hybrid DFT (HSE06) run on Na3RhH6 in Pnma finished: electronic part of the relative permittivity (ε_el) = 3.16, refractive index n = 1.78, optical anisotropy Δn = 0.038, reflectance in the transparent region below the gap = 0.078, α_el = 11.5 Å³ per formula unit
hybrid DFT (HSE06) run on AgBGeO4 in No. 82 finished: electronic part of the relative permittivity (ε_el) = 3.15, refractive index n = 1.77, optical anisotropy Δn = 0.029, reflectance in the transparent region below the gap = 0.078, α_el = 8.32 Å³ per formula unit
r²SCAN and r²SCAN+rVV10 run on BCs3P2 in No. 15 finished: electronic part of the relative permittivity (ε_el) = 4.29, ε_ionic = 4.22, refractive index n = 2.07, optical anisotropy Δn = 0.355, reflectance in the transparent region below the gap = 0.122, α_el = 27.0 Å³ per formula unit
r²SCAN and r²SCAN+rVV10 run on Ag6Se8TaV in No. 115 finished: electronic part of the relative permittivity (ε_el) = 5.68, ε_ionic = 0.47, refractive index n = 2.38, optical anisotropy Δn = 0.000, reflectance in the transparent region below the gap = 0.167, α_el = 66.6 Å³ per formula unit
DFT (r2SCAN) run on NbO8ScSi2 in No. 119 finished: electronic part of the relative permittivity (ε_el) = 4.33, ε_ionic = 10.1, refractive index n = 2.08, optical anisotropy Δn = 0.065, reflectance in the transparent region below the gap = 0.123, α_el = 15.7 Å³ per formula unit
hybrid DFT (HSE06) run on AgF6GaMg in No. 163 finished: electronic part of the relative permittivity (ε_el) = 2.11, refractive index n = 1.45, optical anisotropy Δn = 0.010, reflectance in the transparent region below the gap = 0.034, α_el = 7.78 Å³ per formula unit
r²SCAN and r²SCAN+rVV10 run on CaHAsO4·2H2O in No. 9 finished: electronic part of the relative permittivity (ε_el) = 2.61, ε_ionic = 3.87, refractive index n = 1.62, optical anisotropy Δn = 0.016, reflectance in the transparent region below the gap = 0.055, α_el = 10.5 Å³ per formula unit; vs measured: refractive index 1.589 (pharmacolite, at 589 nm, single listed index)
hybrid DFT (HSE06) run on Ba3BiNaO6 in No. 167 finished: electronic part of the relative permittivity (ε_el) = 3.76, refractive index n = 1.94, optical anisotropy Δn = 0.040, reflectance in the transparent region below the gap = 0.102, α_el = 21.8 Å³ per formula unit
r²SCAN and r²SCAN+rVV10 run on AsGeS in No. 52 finished: electronic part of the relative permittivity (ε_el) = 7.81, ε_ionic = 2.35, refractive index n = 2.79, optical anisotropy Δn = 0.387, reflectance in the transparent region below the gap = 0.224, α_el = 12.0 Å³ per formula unit
DFT (r2SCAN) run on Na2Zn2Si2O7 in Ama2 finished: electronic part of the relative permittivity (ε_el) = 2.71, ε_ionic = 4.21, refractive index n = 1.65, optical anisotropy Δn = 0.025, reflectance in the transparent region below the gap = 0.060, α_el = 13.8 Å³ per formula unit
DFT (r2SCAN) run on BiLiS2 in No. 62 finished: electronic part of the relative permittivity (ε_el) = 6.72, lowest zone-centre optical mode frequency = 15 cm^-1, highest Γ-point phonon frequency including LO–TO splitting = 426 cm^-1, average polar-mode frequency ⟨ω⟩ = 108 cm^-1
hybrid DFT (HSE06) run on MgO4Se in No. 63 finished: electronic part of the relative permittivity (ε_el) = 2.74, refractive index n = 1.65, optical anisotropy Δn = 0.027, reflectance in the transparent region below the gap = 0.061, α_el = 6.35 Å³ per formula unit
HSE06, on the structure from r²SCAN run on Mn9O16Zn3 in No. 115 finished: electronic part of the relative permittivity (ε_el) = 4.57
hybrid DFT (HSE06) run on LaAlN2 in P3121 finished: electronic part of the relative permittivity (ε_el) = 5.80, lowest zone-centre optical mode frequency = 115 cm^-1, highest Γ-point phonon frequency including LO–TO splitting = 860 cm^-1
hybrid DFT (HSE06) run on BaNiO5Yb2 in No. 71 finished: electronic part of the relative permittivity (ε_el) = 4.18, refractive index n = 2.05, optical anisotropy Δn = 0.032, reflectance in the transparent region below the gap = 0.118, α_el = 14.7 Å³ per formula unit
hybrid DFT (HSE06) run on Br3Hg2Te in No. 14 finished: electronic part of the relative permittivity (ε_el) = 5.62, refractive index n = 2.37, optical anisotropy Δn = 0.344, reflectance in the transparent region below the gap = 0.165, α_el = 26.7 Å³ per formula unit
hybrid DFT (HSE06) run on InTe in No. 187 finished: electronic part of the relative permittivity (ε_el) = 8.25, refractive index n = 2.87, optical anisotropy Δn = 0.150, reflectance in the transparent region below the gap = 0.234, α_el = 12.1 Å³ per formula unit
r²SCAN+U and HSE06 run on K2FeF5 in Pnma finished: electronic part of the relative permittivity (ε_el) = 2.15, ε_ionic = 5.59, refractive index n = 1.47, optical anisotropy Δn = 0.013, reflectance in the transparent region below the gap = 0.036, α_el = 7.90 Å³ per formula unit
DFT (r2SCAN) run on Al6La4O15 in No. 15 finished: electronic part of the relative permittivity (ε_el) = 3.40, ε_ionic = 12.7, refractive index n = 1.84, optical anisotropy Δn = 0.018, reflectance in the transparent region below the gap = 0.088, α_el = 35.9 Å³ per formula unit
HSEsol run on CdMgO2 in No. 166 finished: electronic part of the relative permittivity (ε_el) = 3.96, lowest zone-centre optical mode frequency = 165 cm^-1, highest Γ-point phonon frequency including LO–TO splitting = 619 cm^-1
hybrid DFT (HSE06) run on Cu3F4H2O2 in No. 14 finished: electronic part of the relative permittivity (ε_el) = 2.69, refractive index n = 1.64, optical anisotropy Δn = 0.082, reflectance in the transparent region below the gap = 0.059, α_el = 9.56 Å³ per formula unit
r²SCAN+U and HSE06 run on CuF6Mn in No. 148 finished: electronic part of the relative permittivity (ε_el) = 2.96, ε_ionic = 2.96, refractive index n = 1.72, optical anisotropy Δn = 0.036, reflectance in the transparent region below the gap = 0.070, α_el = 8.69 Å³ per formula unit
DFT (r2SCAN) run on Ga5La3O14Si in No. 143 finished: electronic part of the relative permittivity (ε_el) = 3.71, ε_ionic = 22.3, refractive index n = 1.93, optical anisotropy Δn = 0.008, reflectance in the transparent region below the gap = 0.100, α_el = 33.4 Å³ per formula unit; vs measured: Ga5La3O14Si (P321): size of the birefringence 0.0112 (at 589.3 nm, optically positive, prism goniometry); Ga5La3O14Si (langasite, P321): refractive index 1.909 (single crystal, at 589 nm, least principal value)
DFT (r2SCAN) run on GaGeTe in No. 166 finished: electronic part of the relative permittivity (ε_el) = 10.28